Calculated properties

PBEsol gives TaVIr₆Al₄ (I4/mmm) a longitudinal wave velocity of the polycrystalline aggregate of 5.505 km s⁻¹, a transverse acoustic velocity vT in polycrystalline form of 3.082 km s⁻¹ and a Debye temperature derived from elastic moduli of 426.1 K. PBEsol predicts that Lu₂Sc₂N₂O₃ (Cm) has a longitudinal wave velocity of the polycrystalline aggregate of 5.719 km s⁻¹, a transverse acoustic velocity vT in polycrystalline form of 3.129 km s⁻¹ and a Debye temperature derived from elastic moduli of 439.1 K. PBEsol predicts that Cs₂MgIBr₃ (Immm) has a longitudinal wave velocity of the polycrystalline aggregate of 2.477 km s⁻¹, a transverse acoustic velocity vT in polycrystalline form of 1.278 km s⁻¹ and a Debye temperature derived from elastic moduli of 126.0 K. r2SCAN gives PtTi (P2₁3) a longitudinal wave velocity of the polycrystalline aggregate of 3.791 km s⁻¹, a transverse acoustic velocity vT in polycrystalline form of 0.752 km s⁻¹ and a Debye temperature derived from elastic moduli of 101.3 K. PBEsol predicts that Ba₂Ga₄Se₃STe₄ (Pm) has a longitudinal wave velocity of the polycrystalline aggregate of 3.087 km s⁻¹, a transverse acoustic velocity vT in polycrystalline form of 1.761 km s⁻¹ and a Debye temperature derived from elastic moduli of 185.3 K. PBEsol gives Mg₂Zn₃CdSe₂Te₄ (C2) a longitudinal wave velocity of the polycrystalline aggregate of 3.764 km s⁻¹, a transverse acoustic velocity vT in polycrystalline form of 1.887 km s⁻¹ and a Debye temperature derived from elastic moduli of 206.4 K. MACE-MPA-0 (machine-learned potential) predicts that AuCu3-type YSn₃ has a longitudinal wave velocity of the polycrystalline aggregate of 3.473 km s⁻¹, a transverse acoustic velocity vT in polycrystalline form of 1.606 km s⁻¹ and a Debye temperature derived from elastic moduli of 181.1 K. As measured, YSn3 (Pm-3m) has a Debye temperature of 210 K (calorimetric). PBEsol predicts that Bi₂RuAlO₆ (R3̄) has a longitudinal wave velocity of the polycrystalline aggregate of 5.072 km s⁻¹, a transverse acoustic velocity vT in polycrystalline form of 2.525 km s⁻¹ and a Debye temperature derived from elastic moduli of 373.9 K.